Within r2SCAN, lithium thallium protactinium sulfide (LiTlPaS3) [Cmcm] is found to have a hull distance of 15 meV atom⁻¹, a cohesive energy of 4.62 eV per atom, a ρ of 5.92 g/cm³ and a formation energy per atom including spin-orbit coupling of -1.438 eV per atom. Within r2SCAN+rVV10, C12H11ClO [Cc] is found to have a hull distance of 169 meV atom⁻¹, a cohesive energy of 5.02 eV per atom and a ρ of 1.48 g/cm³. barium iron fluoride (BaFe2F8) [C2] was studied in r2SCAN+U, where its hull distance equals 4 meV atom⁻¹ and its ρ equals 4.35 g/cm³. C9H6N2O [P-1] was studied in r2SCAN+rVV10, where its hull distance equals 340 meV atom⁻¹, its cohesive energy equals 5.29 eV per atom and its ρ equals 1.38 g/cm³. In the lab, MoTe2 (P21/m) shows a formation enthalpy of -84 kJ/mol, or -0.2902 eV/atom (powder, 298.15 K, quoted from O'Hare and Hope). In the lab, MoTe2 (P63/mmc) shows a cohesive energy of 4.05 eV per atom (heats of formation). In the lab, MoTe2 (hexagonal, P63/mmc) shows a density of 7.7 g/cm³ (298 K). 3R-MoTe2 [R3m] was studied in r2SCAN+rVV10, where its hull distance equals 0.0 meV atom⁻¹, its cohesive energy equals 3.97 eV per atom, its ρ equals 7.53 g/cm³ and its formation energy per atom including spin-orbit coupling equals -0.294 eV per atom. Ge3Sb2O9 [P63/m] was studied in r2SCAN+rVV10, where its hull distance equals 54 meV atom⁻¹, its cohesive energy equals 4.79 eV per atom, its ρ equals 4.88 g/cm³ and its formation energy per atom including spin-orbit coupling equals -1.681 eV per atom. Ni6OF11 [Amm2] was studied in r2SCAN+U, where its hull distance equals 34 meV atom⁻¹ and its ρ equals 4.81 g/cm³. Within r2SCAN+U, potassium plutonium oxide (K3PuO4) [Cmmm] is found to have a hull distance of 0.0 meV atom⁻¹ and a ρ of 5.01 g/cm³. Within r2SCAN+rVV10, rubidium dysprosium protactinium sulfide (Rb3Dy3PaS8) [R-3m] (remark: 4f levels left out) is found to have a hull distance of 11 meV atom⁻¹, a ρ of 4.73 g/cm³ and a non-4f contribution to the total magnetic moment of 0.00 μB per formula unit. potassium indium tin chloride (KIn2Sn2Cl7) [Imm2] was studied in r2SCAN+rVV10, where its hull distance equals 114 meV atom⁻¹, its cohesive energy equals 3.12 eV per atom, its ρ equals 3.22 g/cm³ and its formation energy per atom including spin-orbit coupling equals -1.252 eV per atom. Cs2CoSiO4 [Cmc21] was studied in r2SCAN+U, where its hull distance equals 0.0 meV atom⁻¹ and its ρ equals 4.66 g/cm³. Within r2SCAN, sodium americium fluoride (Na2AmF6) [P-1] is found to have a hull distance of 0.0 meV atom⁻¹, a cohesive energy of 4.42 eV per atom, a ρ of 5.99 g/cm³ and a formation energy per atom including spin-orbit coupling of -3.385 eV per atom. Within r2SCAN, Ra4PbO5 [I4] is found to have a hull distance of 32 meV atom⁻¹, a cohesive energy of 4.57 eV per atom, a ρ of 8.84 g/cm³ and a formation energy per atom including spin-orbit coupling of -2.259 eV per atom. K2Ca2NpO6 [C2/m] was studied in r2SCAN, where its hull distance equals 20 meV atom⁻¹, its cohesive energy equals 5.36 eV per atom, its ρ equals 4.31 g/cm³ and its formation energy per atom including spin-orbit coupling equals -2.909 eV per atom. Within r2SCAN+U, Na2PbNpCl8 [P2/m] is found to have a hull distance of 42 meV atom⁻¹ and a ρ of 3.61 g/cm³. Within r2SCAN+rVV10, C4H3KN2O4 [C2/c] is found to have a hull distance of 446 meV atom⁻¹, a cohesive energy of 4.78 eV per atom and a ρ of 1.95 g/cm³. Within r2SCAN+rVV10, C11H21NO7 [P21] is found to have a hull distance of 152 meV atom⁻¹, a cohesive energy of 4.44 eV per atom and a ρ of 1.43 g/cm³. Within r2SCAN+rVV10, Cs2ThBr6 [P-3m1] is found to have a hull distance of 0.0 meV atom⁻¹, a cohesive energy of 3.95 eV per atom, a ρ of 4.79 g/cm³ and a formation energy per atom including spin-orbit coupling of -2.086 eV per atom. Within r2SCAN, Ba2CuScO4 [P4/mmm] is found to have a hull distance of 0.0 meV atom⁻¹, a cohesive energy of 5.72 eV per atom and a ρ of 5.47 g/cm³. cerium chromium nitride (Ce3CrN6) [Cmc21] was studied in r2SCAN, where its hull distance equals 0.0 meV atom⁻¹, its cohesive energy equals 5.76 eV per atom and its ρ equals 6.43 g/cm³. Cs2(UO2)2(SeO4)3 [P-421m] was studied in r2SCAN, where its hull distance equals 0.0 meV atom⁻¹, its cohesive energy equals 4.72 eV per atom, its ρ equals 5.01 g/cm³ and its formation energy per atom including spin-orbit coupling equals -1.883 eV per atom. Cu(NH3)Cl [I213] was studied in r2SCAN+rVV10, where its hull distance equals 50 meV atom⁻¹, its cohesive energy equals 3.41 eV per atom and its ρ equals 2.73 g/cm³. Within r2SCAN+rVV10, Hg3BeTe4 [P-43m] is found to have a hull distance of 28 meV atom⁻¹, a cohesive energy of 2.22 eV per atom, a ρ of 7.46 g/cm³ and a formation energy per atom including spin-orbit coupling of -0.219 eV per atom. C19H11Cl2F3N4O [Cc] was studied in r2SCAN+rVV10, where its hull distance equals 327 meV atom⁻¹, its cohesive energy equals 5.18 eV per atom and its ρ equals 1.62 g/cm³.